hexagonal Ca$_{2}$Au$_{6}$Si$_{3}$ (P$\bar{6}$2m, no. 189) by r2SCAN meta-GGA → compression modulus 93 GPa
trigonal CaZn$_{2}$N$_{2}$ (P$\bar{3}$m1, no. 164) by r2SCAN+rVV10 → compression modulus 139 GPa
KNb6Se8 (P-3) by r2SCAN meta-GGA → compression modulus 84 GPa
MgMnF5 (P-1) by r2SCAN+U → compression modulus 61 GPa
orthorhombic Mg$_{2}$PdAgGeSb (Pmm2, no. 25) by r2SCAN+rVV10 → compression modulus 79 GPa
orthorhombic MgTe$_{2}$O$_{5}$ (Pbcn, no. 60) by r2SCAN meta-GGA → compression modulus 65 GPa
monoclinic BaIn$_{11}$Ga (C2/m, no. 12) by r2SCAN meta-GGA → compression modulus 38 GPa
orthorhombic PtNi$_{3}$Al$_{4}$ (Cmmm, no. 65) by SevenNet-l3i5 (machine-learned potential) (remark: doubtful: it relaxed to a cell whose proportions differ from the given one's by over 8%) → compression modulus 157 GPa
rhombohedral Bi2Se3 (R-3m) by r2SCAN+D4 → compression modulus 31 GPa [lab value: bulk modulus = 53 GPa (rhombohedral tetradymite, 300 K, high-pressure powder XRD)]
rock-salt europium sulfide by PBEsol, Reuss's bound at 300 K, on the crystal relaxed again in that → compression modulus 58 GPa [lab value: bulk modulus = 61 GPa (cubic)]
B2 rubidium chloride by r2SCAN+rVV10 → compression modulus 23 GPa [lab value: bulk modulus = 17.9 GPa (8-coordinate, high-pressure phase)]
monoclinic La$_{2}$CuPtO$_{6}$ (C2/m, no. 12) by r2SCAN meta-GGA → compression modulus 152 GPa
monoclinic MoGeO$_{2}$ (C2/m, no. 12) by DFT (PBEsol) (remark: doubtful: it relaxed to a cell whose proportions differ from the given one's by over 8%) → compression modulus 159 GPa
orthorhombic Sc$_{2}$Pt$_{3}$Ge$_{2}$ (Pbam, no. 55) by r2SCAN meta-GGA → compression modulus 165 GPa
Hg2Zn2SSe3 (R3m) by Stillinger-Weber (force field) → compression modulus 64 GPa
CaPd3Si2 (C2/m) by r2SCAN meta-GGA → compression modulus 127 GPa